Compound	Symmetry	System	observed	Functional	Remark	Result
C8H16Au2N8Pt	P-1	-	-	r2SCAN+rVV10	-	stiffness coefficient c11 35.7 GPa; stiffness coefficient c12 12.2 GPa; stiffness coefficient c13 9.3 GPa; stiffness coefficient c22 42.4 GPa; stiffness coefficient c23 8.8 GPa; stiffness coefficient c33 27.2 GPa
beta-CsBiS2	-	-	-	r2SCAN+rVV10	-	electron effective mass along c 0.30 m_e; electron effective mass m_e* along the b direction 0.54 m_e; conduction-band effective mass along the bc-plane normal 5.2 m_e
CuScTe2	P3m1	-	-	DFT-r2SCAN	-	magnetic moment 0.00 μ_B/atom
amorphous Zr36Al26Nb23Y15 oxide	-	-	-	r2SCAN+rVV10	a learned potential made the glass; this method failed its lab check; its conductivities tend to be low	AF thermal conductivity at 300 K 0.994 W/(m·K); heat diffusivity at 300 K 0.406 mm²/s
Cs6SF4	Cmcm	-	-	r2SCAN+rVV10	-	formation energy relative to the convex hull 25 meV atom⁻¹; cohesive energy (E_coh) 3.47 eV/atom; crystallographic density D_x 4.57 g/cm^3
LuNi2B2	C2/c	-	-	DFT-r2SCAN	-	energy width ΔE of the hyperbolic window 0.00 eV; mean imaginary dielectric constant ε₂ due to interband transitions at wavelengths of 800 to 2500 nm 33
spinel AgIn5S8	-	-	-	r2SCAN+SOC	The undoped crystal's own electrons and holes change the coefficient by 10 μV/K or more up to 10¹⁹ per cm³ at 600 K and up to 10²⁰ at 900 K, and the second set's often at heavier doping and lower temperature too. Those values, of which some even have their sign reversed, hang on the gap, and on giving electrons and holes the same relaxation time. r2SCAN usually makes a gap too narrow. HSE06 gives these bands a gap of 0.95 eV	intrinsic thermopower at 300 K -535 uV/K; intrinsic thermopower at 600 K -250 uV/K; intrinsic thermopower at 900 K -171 uV/K
Cc Cu2GeS3(010) on R-3m KErS2(10-11)	-	-	-	r2SCAN+rVV10 with HSE06 band edges	4f levels left out	VBM of Cu2GeS3 relative to KErS2 1.23 eV; CBM of Cu2GeS3 relative to KErS2 -0.737 eV
orthorhombic perovskite TbFeO3	-	-	formation enthalpy = -1372 kJ/mol (298.15 K, solid-state electrochemical cells and DSC)	PBE0	-	ΔH_f -2.79 eV/atom
Ti6RuTe2	P-62m	-	-	DFT-PBEsol	-	cell volume per atom 17.3 Å³ per atom
Al6Ge5	R-3c	-	-	DFT-r2SCAN	-	electron Fröhlich parameter α_e 0.119; e⁻ polaron binding energy 2.5 meV; polaron effective mass m*_p (electron) 0.22 m_e; hole Fröhlich parameter α_h 0.190; binding energy of the hole polaron 3.7 meV; average energy of the polar longitudinal-optic modes 21 meV
La4N2Se2S	C2/m	holes	-	HSE06+SOC	-	absolute Seebeck coefficient S(T = 600 K) at doping level N = 1e+18 cm⁻³ 567 uV/K; absolute Seebeck coefficient S(T = 600 K) at doping level N = 1e+19 cm⁻³ 371 uV/K; absolute Seebeck coefficient S(T = 600 K) at doping level N = 1e+20 cm⁻³ 188 uV/K; absolute Seebeck coefficient S(T = 600 K) at doping level N = 1e+21 cm⁻³ 74 uV/K
zeta-Fe2N-type W2C	-	Va_C^0, C-rich	-	DFT-r2SCAN	-	energy of formation 0.33 eV
ThZrBi(112)	I4/mmm	-	-	DFT-PBEsol	-	surface energy per unit area 1.20 J/m^2
SrTiGe2O7	C2	-	-	DFT-r2SCAN	-	stiffness coefficient c46 11.3 GPa
Fe5Si3	I4/mcm	-	Fe5Si3 (P63/mcm): Young's modulus = 225 GPa (polycrystal, 273 K, flexural resonance), density = 6.474 g/cm³ (X-ray), bulk modulus = 172 GPa (Synchrotron XRD to 96 GPa)	DFT-r2SCAN	-	modulus of rigidity 108 GPa; elastic modulus 273 GPa; lateral contraction ratio ν 0.26; crystallographic density D_x 6.67 g/cm^3; bulk modulus of elasticity 187 GPa; A_U 0.36
rhombohedral V2O3	-	Zr_V, 1 in 16	-	HSEsol	-	density of states within about 0.4 eV of the Fermi energy 0.006 states/eV per atom; cell spin magnetic moment 31 μB; max. atomic spin moment m_s 1.931 μB
Ge2Te3	P-31m	-	-	Boltzmann equation in r2SCAN+rVV10	-	relative coherence contribution to the lattice thermal conductivity at 300 K (BTE, r2SCAN) 6.13 %; mean phonon Γ/ω (r2SCAN+vdW, 300 K) 2.6 %
Ba3WO6	C2/m	holes	-	HSE06+SOC	-	(PF/τ)_max (300 K, abs(S) ≥ 100 μV/K) 5.7 ×10¹⁰ W/(m K² s)
TlPdTc2O8	P-1	-	-	DFT-r2SCAN	-	Curie–Weiss θ -148 K
C5H8N6O	P-1	-	-	r2SCAN+rVV10	-	formation energy relative to the convex hull 79 meV atom⁻¹; cohesive energy (E_coh) 4.71 eV/atom; crystallographic density D_x 1.64 g/cm^3
BaLa2NiO5(100)	Immm	BaLa2NiO5-terminated, with BaLa2NiO5 beneath, from the bulk band edges	-	r2SCAN+U	-	surface EA 1.19 eV
PbTi3O7(100) (P2_1/m) with a sodium magnesium fluoride (001) (Pnma) overlayer	-	-	-	r2SCAN+rVV10	-	ideal work of separation (W_sep) 0.584 J/m^2; shortest film–substrate distance 2.12 angstrom; interfacial dipole energy 0.318 eV
Pd8B2Sb	C2/m	-	-	DFT-r2SCAN	-	product of resistivity and electron mean free path along the least favourable axis 18.2 ×10⁻¹⁶ Ω m²
BaAgAl	C2/m	-	-	DFT-r2SCAN	metallic, and in good metals electrons carry most of the heat	Pugh's ductility index (B/G) 2.42; v_l 3.31 km/s; S-wave velocity V_S 1.71 km/s; mean sound speed 1.92 km/s; Debye temperature 185 K; κ_L,min 0.39 W/(m·K)
HgAl2GeSb4	I-42m	temperature: 300	-	derived from AMSET without the carriers' screening of phonons (r2SCAN's bands fitted to HSE06's, with spin-orbit coupling), and from the phonons' Boltzmann equation (r2SCAN)	-	ZT_max (n-type, T = 600 K, κ_ph scaled from 300 K) 0.88
SrNbGe3	P63/mmc	-	-	DFT-r2SCAN	-	R(450 nm) 49 %; R(550 nm) 47 %; R(633 nm) 53 %; R(650 nm) 53 %
ZnCr2O(PO4)2	Pnma	-	-	r2SCAN+U	-	effective mass of electrons 12.00 m_e
crystalline tantalum gate on a-ZrO2, interfacial oxygen 7 nm⁻²	-	-	-	r2SCAN with HSE06 band edges	a learned potential made the glass; doubtful	Schottky barrier height for holes 3.903 eV
Fe2CoNi2(10-11)	R-3m	8.5 Å film	-	DFT-r2SCAN	doubtful: the cells may differ in a second way, such as a distortion that only some of them made, so their differences needn't come from the stated change	surface energy per unit area 2.38 J/m^2
C14H24Cu2O18	P-1	-	-	r2SCAN+rVV10	-	m_e* at 2° from a 6.6 m_e
Mg2BeBr6	C2/c	-	-	r2SCAN+rVV10	-	ΔH_f -1.43 eV/atom